Be2HgZn2Se5 (R3m), +0.75% uniaxial strain along [11-20] / DFT-PBEsol / CBM effective mass 0.11 m_0
Sr2MgPt2In3 intermetallic (Cm) / DFT (r2SCAN) / volume-normalized absorption cross section of a small nanosphere in water (400–700 nm) 19 μm²/μm³ / volume-normalized absorption cross section of a small nanosphere in water (700–1350 nm) 6.5 μm²/μm³
TiPt8 intermetallic (I4/mmm) / GFN1-xTB (tight binding) / V/N 16.8 Å^3/atom [measured: volume 14.96 Å³/atom (diffraction)]
scandium hafnium nitride (ScHfN) (P3m1) / hybrid DFT (HSE06) / computed energy band gap 0.00 eV
In3Ga3P4As2 (C222), 2/2 superlattice / evGW@r2SCAN / computed energy band gap 1.50 eV
C12H10N2PtS2 (C2/c) / r2SCAN+rVV10 / B/G 2.62 / speed of longitudinal sound waves 2.72 km/s / transverse wave speed c_T 1.37 km/s / mean acoustic wave velocity 1.54 km/s / T_D 207 K / minimal lattice thermal conductivity (k_min) 0.62 W/(m K)
La2Pt4AgSn3 intermetallic (P-4m2) / DFT (r2SCAN) / 5d-projected electron count per La site in the occupied bands 2.0 / occupied La 5d band center relative to the Fermi level -2.47 eV / 4f-projected electron count per La site in the occupied bands 0.2 / occupied La 4f band center relative to the Fermi level -1.84 eV / 5d-projected electron count per Pt site in the occupied bands 9.1 / occupied Pt 5d band center relative to the Fermi level -3.30 eV
V2PtGe (P4/mmm) / DFT (r2SCAN) / largest on-site spin moment (sphere-integrated) 1.49 Bohr magnetons / average spin splitting in the highest 1 eV of occupied states 0.181 eV / mean spin splitting ⟨ΔE_s⟩ of the empty bands (lowest 1 eV) 0.21 eV / max. current spin polarization P_max 20 %
yttrium cobalt copper carbide (Y2CoCuC) (P4/mmm) / DFT-PBEsol / lowest Γ-point phonon frequency excluding acoustic modes (imaginary reported as negative) 45.39 cm⁻¹ / 300 K lattice-scattering resistivity in the basal plane 21.68 uOhm cm / phonon-induced electrical resistivity in the c direction at room temperature 10.93 uOhm cm / EPC constant λ 0.241 / average distance an electron travels between collisions at room temperature 10.49 nm
Nb2SiTe4 (P2/m) / r2SCAN+rVV10 / Nb 4d PDOS at E_F (states/eV/Nb atom) 0.54 / Si 3p PDOS at E_F (states/eV/Si atom) 0.048 / Te 5s PDOS at E_F (states/eV/Te atom) 0.004 / Te 5p PDOS at E_F (states/eV/Te atom) 0.12
thulium gold antimonide (Tm3Au3Sb4) (I-43d) / DFT (r2SCAN) / CBM effective mass 0.29 m_0
holmium copper germanide (HoCuGe) (P63mc) / DFT (r2SCAN) / reflectivity for light of wavelength 450 nm 50 % / reflectivity for light of wavelength 550 nm 62 % / reflectivity for light of wavelength 633 nm 61 % / reflectivity for light of wavelength 650 nm 61 %